First-principles data

SiO$_2$(001) (I$\bar{4}$2d) (distorted by relaxation)/ZrN(100) (Fm$\bar{3}$m) | r2SCAN+rVV10 (remark: an idealized interface; this method failed its lab check) | inverse interface capacitance with relaxed ions: 1.7 m²/F | added equivalent oxide thickness with relaxed ions: 0.6 Å
Ba3InRhO6 [R-3c], holes | r2SCAN + spin-orbit coupling | Seebeck coefficient at 900 K (doping 1e+18 per cm³): 814 μV/K | Seebeck coefficient at 900 K (doping 1e+19 per cm³): 616 μV/K | Seebeck coefficient at 900 K (doping 1e+20 per cm³): 417 μV/K | Seebeck coefficient at 900 K (doping 1e+21 per cm³): 217 μV/K
La$_3$BiO$_6$ [#148] | DFT-r2SCAN | electrons per atom (filled shells, Bi 6p): 1.3 | band centre from the valence band top (filled shells, Bi 6p): -3.87 eV | electrons per atom (filled shells, O 2p): 4.8 | band centre from the valence band top (filled shells, O 2p): -2.34 eV
Y$_6$AgGe$_2$S$_{14}$ [#1] | DFT-r2SCAN | net moment: 0.00 μB per atom
27R-SiC [#160], +3% uniaxial strain along [1-100] | DFT-PBEsol | energy relative to the unstrained cell: 13.12 meV/atom | uniaxial stress, positive in tension: 13.46 GPa
LaMn$_6$Ge$_6$ [#71] | DFT-r2SCAN | electrons per atom (filled shells, Ge 4s): 1.5 | band centre from the Fermi level (filled shells, Ge 4s): -8.93 eV | electrons per atom (filled shells, Ge 4p): 3.0 | band centre from the Fermi level (filled shells, Ge 4p): -3.36 eV
C$_2$H$_6$Zn [#14] | r2SCAN+D3(BJ) | lattice constant b: 6.680 Å | density: 1.902 g/cm³ | mean distance to the nearest neighbour: 1.185 Å | β of the conventional cell: 118.9 ° [experiment: b = 7.497 Å (single crystal, 150 K, single-crystal X-ray diffraction, on the paper's own axes)]
TiMo4Cr [C2/m] | DFT-r2SCAN | largest spin moment within a sphere: 1.01 μB